r²SCAN gives SrNaS in P4/nmm a bulk modulus B of 25 GPa.
r²SCAN gives W2LuCsO8 in P2/c a bulk modulus B of 45 GPa.
MACE-MPA-0 (machine-learned potential) predicts that AgYSrSe3 in Cmcm has a bulk modulus B of 42 GPa.
r²SCAN predicts that Mo3Te4 in R-3 has a bulk modulus B of 37 GPa.
r²SCAN predicts that Th3Ge2 in P4/mbm has a bulk modulus B of 87 GPa.
r2SCAN+rVV10 gives Hf2GaTe4 in C2/m a bulk modulus B of 31 GPa.
r²SCAN gives Rh2SnAs in P21/c a bulk modulus B of 161 GPa.
r2SCAN+U+rVV10 predicts that Mo2Ni5TeO14 in R3 has a bulk modulus B of 78 GPa.
EAM (force field) gives Ag3Pt4W in I4/mmm a bulk modulus B of 169 GPa.
r²SCAN gives Ru4Nd3Ge13 in Pm-3n a bulk modulus B of 117 GPa.
r²SCAN predicts that SrAg2In in P63/mmc has a bulk modulus B of 38 GPa.
GGA-PBEsol predicts that Al4CaSr in Imm2 has a bulk modulus B of 51 GPa.
r²SCAN gives InFe2Sc in Pmma a bulk modulus B of 95 GPa.
PET-OMat-S (machine-learned potential) predicts that AlGaInSb3 in Pmm2 has a bulk modulus B of 43 GPa.
r²SCAN predicts that Mn2FeGe3 in Cmmm has a bulk modulus B of 128 GPa.
r2SCAN+U predicts that Ba4Y2Fe2O11 in Pmc21 has a bulk modulus B of 101 GPa.
Experiment gives Eu2O3 (Ia-3) a bulk modulus of 140 GPa (powder, equation of state). r²SCAN gives A-type Eu2O3 in P-3m1 a bulk modulus B of 132 GPa.
When CuMnO2 (C2/m) is measured, the bulk modulus is 116 GPa (monoclinic distorted delafossite, powder, synchrotron XRD in diamond anvil cell). RPBE gives CuMnO2 in C2/m a bulk modulus B of 82 GPa.
r2SCAN+rVV10 gives C5H10Br2O2 in P2_1/c a bulk modulus B of 14 GPa.
GGA-PBEsol predicts that Zn3CdAs4P4 in P1 has a bulk modulus B of 56 GPa.
r²SCAN predicts that ScBa2SbO6 in Fm-3m has a bulk modulus B of 154 GPa.
r²SCAN predicts that NaTbO2 in I41/amd has a bulk modulus B of 107 GPa.
r2SCAN+rVV10 predicts that Cu2SnS3 (dicopper tin trisulfide) in Cc has a bulk modulus B of 78 GPa.
r2SCAN+rVV10 gives KGaTe2 in I4/mcm a bulk modulus B of 23 GPa.